Computed values

When YVO2(SeO3)2 in Aem2 is calculated with DFT (r2SCAN), the hole effective mass along the c axis is 1.0 m_e and the mh* along b is 1.9 m_e. When the CaH2(100) [Pnma]/YN(100) [Fm-3m] interface is calculated with r2SCAN+rVV10 with HSE06 band edges, the valence band offset of CaH2 with respect to YN is -1.03 eV and the conduction band offset of CaH2 with respect to YN is 2.03 eV. We ran PET-MAD-S 1.6 (machine-learned potential) on MgBe3H4F4 in No. 5 and found that its E_form is -1.8 eV per atom. When amorphous Si–La–O (24.9 at.% Si, 10.2 at.% La and 65 at.% O) is calculated with r2SCAN+rVV10 (remark: a learned potential made the glass), the volumetric mass density is 3.615 g/cm^3, the elastic modulus (E) is 65.2 GPa, the mean coordination of the cations is 4.80, the average nearest-neighbor bond length is 1.974 Å and the formation energy E_f is -3.21 eV per atom. We ran r2SCAN+U ΔSCF, scaled to measurement on Lu2O3 in Ia-3 and found that its estimated position of the lowest-energy 4f–5d absorption of trivalent cerium is 2.43 eV. When Ca3BiP in No. 221 is calculated with r2SCAN+rVV10, the E_form is -1.1 eV per atom. We ran DFT-PBEsol on NbSn2 in I4/mmm and found that its calculated bandgap energy is 0.0 eV. Experimentally, NbSn2 (Fddd) has a band gap of 0 eV (a metal, no gap). When lithium orthothiostannate in No. 121 is calculated with DFT-PBEsol, the static dielectric constant is 9. We ran r2SCAN+rVV10 on C5H7N3OS2 in No. 2 and found that its formation energy relative to the convex hull is 212 meV/atom, its cohesive energy Ec is 4.49 eV per atom and its ρ_calc is 1.71 g/cm^3. We ran hybrid DFT (HSE06) on a Be-on-B substitution in NaBS2O8 in No. 13 (remark: further charges may be stable) and found that its (-/0) thermodynamic transition level above the valence band edge is 1.07 eV and its (-/0) thermodynamic transition level below the conduction band edge is 7.18 eV. When Nb3SBr6Cl in P3m1 is calculated with r2SCAN+rVV10, the me* is 3.10 m_e. When Zr4AlC2Sb in No. 187 is calculated with DFT-PBEsol, the compression modulus is 137 GPa. We ran hybrid DFT (HSE06) on WPt7 in No. 225 (remark: doubtful: it includes the strain energy of another functional's geometry) and found that its E_form is -0.1 eV per atom. When Ba4Cd2Sb3P in No. 8 is calculated with PET-MAD-S 1.6 (machine-learned potential), the E_form is -1.1 eV per atom. We ran r2SCAN+rVV10 on Rb3NaAu2Sb2 in Pm and found that its formation energy relative to the convex hull is 27 meV/atom, its cohesive energy Ec is 2.64 eV per atom, its ρ_calc is 5.62 g/cm^3 and its heat of formation with spin-orbit effects included is -0.525 eV per atom. We ran r2SCAN+U+rVV10 on RbFe2PdCl8 in C2/m and found that its mean atoms-in-molecules (AIM) basin volume for Rb is 28.5 Å³, its mean atoms-in-molecules (AIM) basin volume for Fe is 11.1 Å³, its mean atoms-in-molecules (AIM) basin volume for Pd is 21.1 Å³ and its mean atoms-in-molecules (AIM) basin volume for Cl is 30.6 Å³. We ran hybrid DFT (HSE06) on cubic lithium bismuthide in No. 225 and found that its calculated smallest direct gap is 1.56 eV, its calculated Eg (with SOC) is 0.20 eV and its calculated direct band gap with SOC is 0.97 eV. In the lab, it shows a band gap of 0.7 eV (thermal gap). When Cd5SeTe4 in I-4 is calculated with PET-MAD-S 1.6 (machine-learned potential) (remark: without LO-TO splitting), the top zone-centre optical mode is 165 cm⁻¹. We ran HSE06+D3(BJ) on HfPt3S8 in No. 164 (lattice fixed to that of TiPt3S8) and found that its calculated bandgap energy is 0.3 eV. When Cu(111) [Fm-3m] covered by TiN(100) [Fm-3m] is calculated with r2SCAN+rVV10, the work of separation is 1.82 J/m2, the minimum interfacial distance is 2.11 Å and the junction contact potential is -2.09 eV. When Rb2AgTlI4 in No. 10 is calculated with AK13, the average high-frequency dielectric constant is 3.028 and the isotropically averaged refractive index n(λ → ∞) is 1.740. When FeMn6Pd in Pmm2 is calculated with DFT-PBEsol, the density of states within about 0.2 eV of the Fermi energy is 1.308 states/eV per atom. When RhI2Cl in No. 12 is calculated with r2SCAN + spin-orbit coupling, the hole-band spin splitting is 0.00 meV, the valence-band spin-splitting coefficient α is 0.00 eV Å, the spin splitting ΔCB is 0.00 meV and the coefficient α of the linear-in-k spin splitting in the conduction band is 0.00 eV Å. When NaGaH3BP2O10 in No. 15 is calculated with DFT (r2SCAN), the me* is 0.52 m_e.